Simulation summary

[DFT (r2SCAN)] CsBi2F7 (P21), NM calculation: volume = 18.6 Å³/atom
[r²SCAN+rVV10] copper(II) sulphide (CuS) (F-43m): net magnetic moment = 0.00 μB/atom
[DFT-PBEsol] Si2CGe (P-4m2), neutral Ge-on-Si antisite (Ge_{Si}), 32-atom supercell, -1% in-plane biaxial strain, (001)-oriented in the ordered crystal's frame: density of states within about 0.4 eV of the Fermi level = 0.204 states/eV per atom
[SevenNet-0 (machine-learned potential)] GeSi2O6 (C2), Al incorporated on the Si sublattice (Al_{Si}), substitution level 1/8: substitution energy = 1.79 eV
[Boltzmann equation in PET-MAD, on a structure that the potential relaxed and DFT didn't] IrSbAs (P21/c), temperature: 300: mean lattice thermal conductivity at 300 K by the Boltzmann equation in a learned potential = 20.14 W/(m K), lattice thermal conductivity in its best direction at 300 K by the Boltzmann equation in a learned potential = 21.55 W/(m K), lattice thermal conductivity in its worst direction at 300 K by the Boltzmann equation in a learned potential = 18.52 W/(m K), ratio of the best direction's lattice thermal conductivity to the worst's at 300 K by the Boltzmann equation in a learned potential = 1.16, mean lattice thermal conductivity with one isotope of each element at 300 K by the Boltzmann equation in a learned potential = 20.30 W/(m K), mean width of the phonons, as a share of their frequency, at 300 K by the Boltzmann equation in a learned potential = 0.3 %
[HSE06@PBE] zinc monoselenide (ZnSe): calculated band gap = 2.37 eV; vs experiment: band gap 2.6 eV (300 K)
[DFT (LDA)] TiNb2C (P63/mmc): density of states within about 0.2 eV of the Fermi level = 1.079 states/eV per atom
[DFT (r2SCAN)] MgNiPb2 (Cmcm): net magnetic moment = 0.00 μB/atom
[DFT-PBEsol] AlB2-type TaB2 (P6/mmm): density of states within about 0.2 eV of the Fermi level = 0.322 states/eV per atom, mean Fermi velocity = 8.935 10⁵ m/s, shear modulus (Hill average) = 212.9 GPa, Young's modulus (Hill average) = 522.4 GPa, elastic constant C11 = 624.5 GPa, elastic constant C12 = 148.3 GPa; vs experiment: shear modulus 228 GPa (powder), Young's modulus 551 GPa (powder)
[r²SCAN+rVV10] MoBr2F (Immm): net magnetic moment = 0.75 μB/atom
[r²SCANh] Zn2SSe (P-4m2), -3% biaxial strain in the (001) plane, other dimensions held: calculated band gap = 3.10 eV
[r²SCAN+U+rVV10] K3Mo2O2Cl8 (Fmmm): density = 2.62 g/cm³, energy above competing phases = 20 meV/atom, states at Fermi level = 0.15 per eV per atom
[DFT (r2SCAN)] antiperovskite Sc3InC (Pm-3m) (remark: doubtful: it includes the strain energy of another functional's geometry): formation energy = -0.86 eV/atom
[DFT (r2SCAN)] ScRhPd2H2 (I-4m2): net magnetic moment = 0.00 μB/atom
[PET-OMat-S (machine-learned potential)] AgZn (Fd-3m): volume = 16.4 Å³/atom; vs experiment: AgZn (Pm-3m): volume 15.72 Å³/atom (diffraction)
[optB86b-vdW] WSiC2 (P63mc), Nb incorporated on the W sublattice (Nb_{W}), substitution level 1/8: density of states within about 0.4 eV of the Fermi level = 0.393 states/eV per atom
[DFT-PBEsol] Nb2CAs MAX phase: density of states within about 0.2 eV of the Fermi level = 0.360 states/eV per atom
[MS2] hexagonal trilithium phosphide: calculated smallest direct gap = 2.468 eV
[DFT (r2SCAN)] GdZr2B6 (P63/mmc): net magnetic moment = 0.78 μB/atom
[hybrid DFT (HSE06)] NaF3 (C2/m): calculated band gap = 3.40 eV
[DFT (r2SCAN)] Ir5Zn2GeB2 (Pmmm): density = 15.62 g/cm³, energy above competing phases = 115 meV/atom, cohesive energy = 5.68 eV/atom, states at Fermi level = 0.41 per eV per atom
[DFT (r2SCAN)] Os7Si3B5 (P-62m): calculated band gap = 0.00 eV
[PET-OMat-S (machine-learned potential)] Mg2ZnO3 (I4/mmm), +1.5% biaxial strain in the (001) plane: volume = 10.0 Å³/atom
[PBE+D3(BJ)] MoSeTe (P3m1), nanosheet, number of layers: 4: cleavage energy = 0.67 J/m2
[r²SCAN+rVV10] Eu4PBr5 (C2/m): formation energy = -2.10 eV/atom
[vdW-DF3-opt2] RbRuP (P4/nmm): volume = 28.8 Å³/atom
[DFT (r2SCAN)] RhCuAl (F-43m): elastic Debye temperature = 118.2 K
[r²SCAN+U] MgMnAl2O6 (R3): density = 4.23 g/cm³, energy above competing phases = 40 meV/atom
[PBE+D3(BJ)] TaW3S8 (Cm), sheet, 2 layers: cleavage energy = 0.62 J/m2
[Boltzmann transport with scattering in proportion to the density of states (r²SCAN's bands fitted to HSE06's, with spin-orbit coupling)] Mo3Se2S4 (C2/c), temperature: 600, bands: hse06, doping: 21: Seebeck coefficient with 10²¹ electrons per cm³ at 600 K, with scattering in proportion to the density of states = -66 μV/K, Seebeck coefficient with 10²¹ holes per cm³ at 600 K, with scattering in proportion to the density of states = 12 μV/K
[DFT-PBE] PbI2 (P63mc): calculated least direct gap = 2.55 eV; vs experiment: PbI2 (P63mc): band gap 2.54 eV (nanostructure, 6 nm, 4 K, band-edge exciton photoluminescence peak wavelength)
[DFT (r2SCAN)] LaAgNb4O12 (P2/c): density = 5.54 g/cm³, energy above competing phases = 7 meV/atom, cohesive energy = 6.54 eV/atom